DFT results

Q: What does r²SCAN give for La2PdPtSn4 (Pm)?
A: The electronic density of states at the Fermi level N(EF) is 0.38 per eV per atom.

Task: estimate the PBEsol result for MgCu2SiSSe3 (Cm).
Answer: hole eff. mass (directional harmonic avg.) 0.384 m0, shear modulus (VRH average) 25.51 GPa, isotropic Young's modulus in the Voigt–Reuss–Hill (VRH) scheme 68.41 GPa, ν (Hill average) 0.341 and longitudinal wave velocity of the polycrystalline aggregate 4.843 km/s

Q: What does RPBE, Reuss's bound, as under hydrostatic pressure give for K2Mg(CO3)2 (dipotassium magnesium dicarbonate) (R-3m)?
A: The bulk modulus B0 is 26 GPa.
In the lab, K2Mg(CO3)2 (R-3m) shows a bulk modulus of 57 GPa (single crystal, synchrotron single-crystal XRD in a diamond-anvil cell).

Q: What does r²SCAN give for Hf3Pd4Bi2Sb2 (I-42m) (T = 300 K)?
A: The lattice thermal conductivity along the a axis within a single 100 nm grain is 3.0 W m-1 K-1, the b-axis lattice thermal conductivity of a single 100 nm grain is 3.0 W m-1 K-1 and the grain-interior phonon thermal conductivity parallel to c at 100 nm grain size is 2.7 W m-1 K-1.

Task: estimate the HSE06 with spin–orbit coupling result for free carriers (electrons) in Na4MgSi2Se6 (C2).
Answer: peak relaxation-time-normalized power factor at 300 K 17 ×10¹⁰ W/(m K² s), peak relaxation-time-normalized power factor at 600 K 35 ×10¹⁰ W/(m K² s) and peak relaxation-time-normalized power factor at 900 K 45 ×10¹⁰ W/(m K² s)

Task: estimate the HSE06 result for a Ta dopant on a Te site (TaTe) in a-TeO (atomic ratio Te:O = 33.3:66.7) (average over sites) (remark: this method failed its lab check; a learned potential made the glass; the carrier often lies away from the defect).
Answer: (+/0) level relative to the valence band maximum 2.70 eV, (+/0) level's depth below the conduction band minimum 1.23 eV, (0/−) level relative to the valence band maximum 2.26 eV, (0/−) level's depth below the conduction band minimum 1.66 eV, (+/−) level relative to the valence band maximum 2.48 eV and (+/−) level's depth below the conduction band minimum 1.44 eV

Q: What does r2SCAN+U give for GaCrTeO6 (P42nm)?
A: The number of 5s electrons per tellurium atom in filled states is 0.7, the DOS-weighted average of E − E_VBM over occupied Te 5s states is -10.53 eV, the number of 5p electrons per tellurium atom in filled states is 1.3, the DOS-weighted average of E − E_VBM over occupied Te 5p states is -6.36 eV, the number of 2p electrons per oxygen atom in filled states is 5.0 and the DOS-weighted average of E − E_VBM over occupied O 2p states is -3.49 eV.

Task: estimate the r2SCAN+U result for Ag2CuCoO4 (P2/m).
Answer: effective mass of electrons 0.69 m0

Task: estimate the SevenNet-l3i5 (machine-learned potential) result for ScPdCuGe2 (I-4m2) ((001)-plane biaxial strain: -2.4%) (remark: without LO-TO splitting).
Answer: highest-frequency Γ mode without LO–TO splitting 303 cm^-1

Q: What does r2SCAN+rVV10 give for elemental bismuth-IV?
A: The Re εr at 633 nm wavelength is -24 and the dielectric loss factor ε″ at 633 nm wavelength is 30.

Task: estimate the GW (G0W0@HSE06) result for Pb5ZnSe6 (C2/m).
Answer: calculated E_gap 1.04 eV

Task: estimate the HSE06 result for Li4NiFeO6 (C2).
Answer: calculated E_gap 2.66 eV

Task: estimate the r²SCAN result for ZrTa3B4 (Pmm2) (remark: metallic, and in good metals electrons carry most of the heat).
Answer: κe (Wiedemann–Franz, 300 K) 46 W m-1 K-1, K/μ 1.30, speed of longitudinal sound waves 6.66 km/s, sound velocity vT (shear mode) 4.10 km/s, mean sound velocity vm 4.53 km/s, Debye temp. 593 K and κ_min 1.6 W m-1 K-1

Task: estimate the PBEsol result for ZrCr2SiC4 (P3m1) (remark: doubtful: the average over energy may be far from the value at the Fermi level itself, and can even change the other way).
Answer: electronic DOS in a window of about ±0.2 eV centered on the Fermi energy 0.501 states/eV per atom

Task: estimate the PBEsol result for Zr4CN3 (P-3m1) (remark: without LO-TO splitting).
Answer: highest-frequency Γ mode without LO–TO splitting 676 cm^-1

Q: What does r2SCAN and r2SCAN+rVV10 give for 1T-HfS2 (P-3m1)?
A: The static dielectric constant is 25.2.
Experimentally, HfS2 (P-3m1) has a static permittivity of 23.1 (CdI2 type, in the basal plane, 298 K, infrared reflectance).

Q: What does HSE06 give for the (01-114) surface plane of BaNb2O3(PO4)2 (R-3c) (top layer O, then half a plane of O and O, from the bulk band edges)?
A: The valence band maximum below the vacuum level is 9.11 eV.

Task: estimate the r²SCAN result for NaSH (sodium bisulfide) (P21/m).
Answer: calculated E_gap 3.97 eV

Task: estimate the r2SCAN+rVV10 result for CuZn2AlTe4 (I-42m).
Answer: Cu–Te nearest-neighbor distance 2.57 angstrom, Al–Te nearest-neighbor distance 2.63 angstrom and Zn–Te nearest-neighbor distance 2.63 angstrom

Task: estimate the r²SCAN result for Cu2RhGe (Fmmm).
Answer: Re εr at 633 nm wavelength 0.47 and dielectric loss factor ε″ at 633 nm wavelength 20

Q: What does r2SCAN+rVV10 give for Zn(NO3)2·2H2O (P21/c)?
A: The modulus of the nitrogen nuclear quadrupole coupling e²Qq/h is 0.465 MHz and the max. NQR freq. (N) is 0.411 MHz.

Task: estimate the r2SCAN+rVV10 with HSE06 band edges result for a film of tetragonal CdGeAs2(100) on monoclinic Ga2O3(100).
Answer: VBO (CdGeAs2 relative to Ga2O3) 3.54 eV and CBO (CdGeAs2 relative to Ga2O3) -0.178 eV

Task: estimate the r²SCAN result for Sc2Pt (Pnma).
Answer: ρ(300 K) 120.0 μΩ·cm

Q: What does r²SCAN give for Ca3(SeO3)2Cl2 (C2)?
A: The ΔE(VB1–VB2) is 0.66 eV.